When CaPtGe (Pnma) is measured, the volume is 19.59 Å³/atom (diffraction).
Task: estimate the PBEsol result for cubic calcium platinum germanide CaPtGe [P213, no. 198].
Answer: mean atomic volume 22.1 Å³ per atom

Task: estimate the r2SCAN result for NiAuAs4 [P21/c].
Answer: shear elastic modulus 59.7 GPa, E-modulus 152 GPa, lateral contraction ratio ν 0.28, mass density 8.58 g/cm3, bulk modulus −V(∂P/∂V) 113 GPa and universal anisotropy 0.47

Q: What does PBEsol give for monoclinic Ag1 Cd1 Cu1 Se2 Si1 Te2 [C2, no. 5]?
A: The formation energy from the elements is -0.22 eV atom⁻¹.

Q: What does r2SCAN give for hexagonal SrAg2Al3 intermetallic [P6/mmm, no. 191]?
A: The bulk modulus K is 76 GPa.

When KMnBr3 (Pnma) is measured, the density is 3.87 g/cm³ (NH4CdCl3 type, powder, X-ray).
Q: What does r²SCAN+U+rVV10 give for orthorhombic potassium manganese bromide KMnBr3 [Pnma, no. 62]?
A: The energy above the convex hull is 0.0 meV atom⁻¹ and the mass density is 3.95 g/cm3.

Q: What does r2SCAN give for monoclinic ordered Sr0.2Ca0.8O [C2/m, no. 12]?
A: The computed bandgap is 4.08 eV.

Q: What does PBEsol give for tetragonal Hf5Zn4Al intermetallic [P4/mmm, no. 123]?
A: The formation energy from the elements is -0.22 eV atom⁻¹.

Task: estimate the HSE06 result for cubic thallium(I) borohydride (TlBH4) [F-43m, no. 216].
Answer: computed bandgap 4.89 eV

Q: What does r2SCAN give for KBrF4 [I4/mcm]?
A: The electron Fröhlich coupling constant is 5.94, the Fröhlich polaron coupling constant for holes is 32.1 and the effective LO phonon energy ħω_LO is 40 meV.

Q: What does r2SCAN give for a tin-on-hafnium substitution adjacent to a strontium-on-hafnium substitution in monoclinic hafnium oxide (remark: the host may rearrange around Sn_Hf–Sr_Hf(0))?
A: The transition level (0/2−) above Ev is 0.51 eV.

Q: What does GLLB-SC give for BeCuGaSe3 [Cc] (+1% biaxial strain in the (001) plane)?
A: The conduction-band effective mass is 0.16 m_0.

Task: estimate the r²SCAN+rVV10 result for triclinic rubidium gold gallium chloride Rb2AuGaCl6 [P1, no. 1].
Answer: energy above the convex hull 48 meV atom⁻¹, cohesive energy (E_coh) 3.22 eV atom⁻¹, mass density 3.60 g/cm3 and spin-orbit-corrected formation energy per atom -1.572 eV atom⁻¹

Task: estimate the r2SCAN result for monoclinic niobium selenide Nb2Se [C2/m, no. 12].
Answer: Fermi velocity (RMS average) 2.88 10⁵ m/s, a-axis plasma energy ħω_p 2.40 eV, b-axis plasma energy ħω_p 2.74 eV and c-axis plasma energy ħω_p 2.13 eV

Q: What does HSE06 give for tetragonal Be1 P4 Si2 Zn1 [I-4, no. 82]?
A: The computed minimum vertical gap between the valence and conduction bands is 1.95 eV.

Task: estimate the r²SCAN with HSE06 band edges result for an oxygen-on-sulfur substitution in HP3-silicon disulfide (at the allowed chemical potentials that minimize its formation energy).
Answer: energy of formation for net charge +1 with the electron chemical potential at the VBM 0.31 eV, energy of formation for net charge 0 with the electron chemical potential at the VBM 0.51 eV and energy of formation for net charge -1 with the electron chemical potential at the VBM 4.85 eV

Q: What does rev-vdW-DF2 give for a sheet of α-SnO [P4/nmm] (3 layers)?
A: The cleavage energy is 0.42 J m⁻².

Task: estimate the rev-vdW-DF2 result for rhombohedral GST124 (GeSb2Te4) [R3m, no. 160] (+1.2% uniaxial strain parallel to [11-20]).
Answer: average strain perpendicular to the loading direction -0.352 %

Q: What does r2SCAN give for the (101) surface of AgCuHgSiTe4 [I-4]?
A: The surface energy is 0.28 J m⁻².

Q: What does HSE06 give for tetragonal Cs4 I2 O1 [I4/mmm, no. 139]?
A: The computed bandgap is 2.02 eV.

Q: What does r²SCAN+U give for Ag2NiGaF7 weberite?
A: The electron density-of-states effective mass is 0.51 m_0, the CB effective density of states at 300 K is 9.3e+18 cm^-3, the spacing of the two lowest conduction bands in the spin channel of the CBM is 2.13 eV, the hole eff. mass is 30 m_0, the density-of-states mass md* for holes is 23 m_0 and the valence-band effective DOS at 300 K is 2.8e+21 cm^-3.

Task: estimate the r2SCAN result for YZr2Al2 [P4/mbm] (remark: metallic, and in good metals electrons carry most of the heat).
Answer: B/G ratio 1.45, speed of sound (longitudinal) 5.95 km/s, transverse elastic wave velocity vt 3.57 km/s, mean sound speed 3.95 km/s, Debye temperature 419 K and minimum lattice thermal conductivity 0.93 W/mK

Task: estimate the DD-RSH-CAM result for an aluminum-on-hafnium substitution in orthorhombic barium hafnium fluoride Ba3HfF10 [Cmcm, no. 63] (remark: further charges may be stable).
Answer: acceptor level (0/−) above Ev 4.81 eV and acceptor level (0/−) below Ec 7.75 eV

Task: estimate the HSE06 result for monoclinic Cd1 I2 O2 Pb2 [C2/m, no. 12].
Answer: computed bandgap 3.03 eV

Task: estimate the HSE06 result for a rhombohedral bismuth indium selenide BiInSe2(01-12) slab [R3m, no. 160] (half a plane of In termination above Se, from the bulk band edges).
Answer: surface ionisation energy 4.34 eV